Simulation summary

## rock-salt calcium oxide, start: r²SCAN
G0W0 from r2SCAN results
least direct gap by G0W0 from r2SCAN: 6.90 eV
excess of the least direct gap over the band gap by G0W0 from r2SCAN: 0.45 eV
observed: smallest direct gap 7.08 eV (assigned to Γ though others put the least direct gap at X, at an unstated temperature)

## NiAs-type magnesium selenide (space group #194), start: r²SCAN
G0W0 from r2SCAN results
least direct gap by G0W0 from r2SCAN: 4.21 eV
excess of the least direct gap over the band gap by G0W0 from r2SCAN: 0.06 eV
observed: MgSe (zincblende, F-43m): band gap 4.0 eV